We ran r2SCAN+D3(BJ)-ATM+SOC on BeZnTe₂ [R3m] and found that its mean atomic volume is 25.2 Å3/atom. We ran PET-OMat-S (machine-learned potential) on Sc₆AlN₇ [I4/mmm] (at 6 GPa) and found that its mean atomic volume is 10.9 Å3/atom. When ordered InP₀.₅Sb₀.₅ [I4̄2d] is calculated with DFT-PBEsol, the mean atomic volume is 29.6 Å3/atom. We ran r2SCAN+rVV10 on ZnIn₂SnO₆ [R3] (-2.4% uniaxial strain parallel to [0001]) and found that its mean atomic volume is 11.8 Å3/atom. When ScAlO₃ [R3̄] is calculated with DFT-r2SCAN, the mean atomic volume is 10.0 Å3/atom. As measured, ScAlO3 (Pnma) has a volume of 9.30 Å³/atom (283 K, diffraction). We ran r2SCAN+rVV10 on Rb₃Sc₃HfSe₈ [R3̄m] and found that its mean atomic volume is 28.3 Å3/atom. When LaAu₄Ag [F4̄3m] is calculated with DFT-PBEsol, the mean atomic volume is 19.8 Å3/atom. We ran PET-OMat-S (machine-learned potential) on Ga₂AlP₂Sb [I4̄m2] (at 1.5 GPa) and found that its mean atomic volume is 23.1 Å3/atom. We ran DFT-r2SCAN on MnNiPtAl [I4̄m2] and found that its mean atomic volume is 13.4 Å3/atom. When Mn₆ZnSiN₂ [P4/mmm] is calculated with DFT-PBEsol, the mean atomic volume is 10.3 Å3/atom. We ran DFT-PBEsol on Mg₆Ga₂N [Fm3̄m] and found that its mean atomic volume is 17.5 Å3/atom. When Ba₂EuNbO₆ [C2/c] is calculated with DFT-r2SCAN, the mean atomic volume is 15.5 Å3/atom. When Hf₂AuNiCu₂In₂ [P4̄m2] is calculated with r2SCAN+rVV10, the mean atomic volume is 16.4 Å3/atom. We ran DFT-r2SCAN on half-Heusler DyNiSb and found that its mean atomic volume is 21.2 Å3/atom. Experimentally, DyNiSb (F-43m) has a volume of 20.92 Å³/atom (diffraction). When TiTa3B4 [Pmm2] (+2.4% uniaxial strain along [001]) is calculated with DFT-r2SCAN, the mean atomic volume is 11.2 Å3/atom. We ran r2SCAN+D3(BJ)-ATM on RbCdClBr2 [P21/m] and found that its mean atomic volume is 31.8 Å3/atom. When Pu₄MoO₁₀ [R3̄m] is calculated with DFT-r2SCAN, the mean atomic volume is 12.5 Å3/atom. We ran r2SCAN+rVV10 on Rb₂Na₁₂Te₇ [P6̄] and found that its mean atomic volume is 31.1 Å3/atom. We ran DFT-r2SCAN on ErZnIn [P6₃/mmc] and found that its mean atomic volume is 21.9 Å3/atom. When Ba₂In₂O₅ [Ima2] is calculated with DFT-r2SCAN, the mean atomic volume is 17.0 Å3/atom. In the lab, it shows a volume of 16.97 Å³/atom (diffraction). When VNiPd [Pmmn] is calculated with DFT-PBEsol, the mean atomic volume is 12.5 Å3/atom. When AgGa₄AlSe₈ [P4̄2m] is calculated with r2SCAN+SOC, the mean atomic volume is 25.0 Å3/atom. When Pb₄HgSe₅ [I4/mmm] is calculated with DFT-r2SCAN, the mean atomic volume is 28.6 Å3/atom. When Sc₂MnC₂ [C2/m] is calculated with DFT-r2SCAN, the mean atomic volume is 13.6 Å3/atom. We ran r2SCAN+rVV10 on Ba₂PdZn [R3m] and found that its mean atomic volume is 37.1 Å3/atom. When Na₂OsF₇ [P1̄] is calculated with DFT-r2SCAN, the mean atomic volume is 15.5 Å3/atom. When InNbCl₃ [R3̄] is calculated with r2SCAN+rVV10, the mean atomic volume is 25.3 Å3/atom. We ran DFT-PBEsol on Cs2ZrCl6 [P-3m1] (+1% uniaxial strain along [1-100]) and found that its mean atomic volume is 30.3 Å3/atom. Measurements on unstrained Cs2ZrCl6 (Fm-3m) find a volume of 31.50 Å³/atom (diffraction). We ran DFT-r2SCAN on CoNi₂Cu [P4/mmm] and found that its mean atomic volume is 10.8 Å3/atom. When AlNbO₄ [Cmmm] is calculated with TM, the mean atomic volume is 10.3 Å3/atom. We ran DFT-r2SCAN on ThGeS [I4/mmm] and found that its mean atomic volume is 22.5 Å3/atom. As measured, it has a volume of 22.18 Å³/atom (diffraction). We ran MACE-MPA-0 (machine-learned potential) on PtZnPb2O6 [R3] (R3 order with 68% unlike pairs) and found that its mean atomic volume is 13.6 Å3/atom.